DFT results

1. Sr2AuZn3 (Fmmm): DFT (r2SCAN) interband ε2 (0.5 eV) 63, interband ε2 (0.75 eV) 26, interband ε2 (1 eV) 12, interband ε2 (1.25 eV) 15, interband ε2 (1.5 eV) 17, interband ε2 (2 eV) 8.9
2. Sr2RhPt3Zn4 (P-4m2): DFT (r2SCAN) permittivity at 633 nm (ε1) -7.3, permittivity at 633 nm (ε2) 20
3. kyawthuite (bismuth antimonate): the Bethe-Salpeter equation for an X-ray absorption spectrum (on r²SCAN's bands) cross-section at the first peak of the O K edge by the Bethe-Salpeter equation 2.17 Mb
4. PbIn2NpCl8 (P2/m): r²SCAN+U mean Bader basin volume (Pb) 25.8 Å³, mean Bader basin volume (In) 32.5 Å³, mean Bader basin volume (Np) 18.6 Å³, mean Bader basin volume (Cl) 34.8 Å³
5. rubidium iodate (Pmn2_1): hybrid DFT (HSE06) theoretical band gap 3.85 eV; vs observed: RbIO3 (R3m): optical gap = 4.0 eV (at an unstated temperature)
6. Cs2PO4 (P21/m): r²SCAN+rVV10 electron mass (along b) 3.1 m_e, electron mass (along [101]) 5.5 m_e
7. WPd4Au (Pmmm): DFT (r2SCAN) mean Bader charge (W) 0.98 e, mean Bader charge (Pd) -0.20 e, mean Bader charge (Au) -0.17 e
8. WPd8 (I4/mmm): DFT (r2SCAN) colour CIELAB (L*) 86, colour CIELAB (a*) 0.00, colour CIELAB (b*) -2, colour CIELAB (C*) 2
9. FeCr2O4 (Fd-3m): r²SCAN+U (remark: in the listed cell's axes, as a mean over any domains of the calculated I4_1/amd structure) elastic constant C11 259 GPa, elastic constant C12 161 GPa, elastic constant C13 161 GPa, elastic constant C33 259 GPa, elastic constant C44 93.8 GPa, elastic constant C66 93.8 GPa; vs observed: C11 = 322.5 GPa (chromite, single crystal, 298 K), C12 = 144 GPa (chromite, spinel, single crystal, 298 K), C44 = 116.7 GPa (chromite, single crystal, 298 K)
10. CuGeF5 (Immm): DFT (r2SCAN) electrons per atom (filled shells, Cu 3d) 9.8, band centre from the valence band top (filled shells, Cu 3d) -0.53 eV, electrons per atom (filled shells, Ge 4s) 0.5, band centre from the valence band top (filled shells, Ge 4s) -11.98 eV, electrons per atom (filled shells, Ge 4p) 0.7, band centre from the valence band top (filled shells, Ge 4p) -9.11 eV
11. Y3TaO7 (Cmcm), holes: r²SCAN with spin–orbit coupling highest power factor over relaxation time (300 K) 7.6 ×10¹⁰ W/(m K² s), highest power factor over relaxation time (600 K) 19 ×10¹⁰ W/(m K² s), highest power factor over relaxation time (900 K) 26 ×10¹⁰ W/(m K² s)
12. SrZr(PO4)2 (C2/m): DFT (r2SCAN) elastic constant (C44) 58.4 GPa, elastic constant (C55) 38.0 GPa, elastic constant (C66) 38.7 GPa, elastic constant (C15) -15.6 GPa, elastic constant (C25) -23.0 GPa, elastic constant (C35) -9.2 GPa
13. LiAgCuF6 (C2/c): DFT (r2SCAN) magnetic moment 0.00 μB per atom
14. Fr2PtSb2 (Cmcm): G0W0 from r²SCAN (with r²SCAN's spin-orbit coupling added) theoretical least direct gap by G0W0 with spin-orbit coupling 1.31 eV, theoretical excess of the least direct gap over the band gap by G0W0 with spin-orbit coupling 0.06 eV
15. YHfAu6 (Pmm2): DFT (r2SCAN) field gradient Vzz (Y) -1.64 ×10²¹ V/m², field gradient's asymmetry (Y) 0.28, field gradient Vzz (Hf) -1.10 ×10²¹ V/m², quadrupole coupling size (Hf) 89.3 MHz, highest NQR line (Hf) 19.0 MHz
16. Cu2ZnGeTeS3 (Cm): DFT (r2SCAN) mean electronic permittivity 9.70
17. ZrO2(100) (polar orthorhombic hafnia type) with a Ga(010) overlayer: r²SCAN+rVV10 spacing 1.69 Å
18. amorphous Nb50Ti50 oxide: r²SCAN+rVV10 (remark: a learned potential made the glass) electronic dielectric constant 5.20, static dielectric constant 30.3
19. FeCoNiIr (Pmmm): DFT (r2SCAN) magnetic moment 1.57 μB per atom
20. CsAlSb4 (Pnma), (1 0 1) surface: DFT (r2SCAN) surface energy 0.42 J/m²
21. LaLuN2 (P4/mmm): hybrid DFT (HSE06) (remark: doubtful: it includes the strain energy of another functional's geometry) formation energy -1.52 eV per atom
22. Ru2RhAl (P4/mmm): rSCAN density of states within about 0.2 eV of the Fermi level 1.183 states/eV per atom, mean Fermi velocity 3.164 10⁵ m/s
23. Sc2ZrSb3 (I4/mmm): r²SCAN+rVV10 mean Bader basin volume (Sc) 12.2 Å³, mean Bader basin volume (Zr) 16.2 Å³, mean Bader basin volume (Sb) 36.3 Å³
24. ordered Ba0.5Sr0.5Zn2 (Immm): DFT (r2SCAN) reflectance (450 nm) 53 %, reflectance (550 nm) 67 %, reflectance (633 nm) 68 %, reflectance (650 nm) 69 %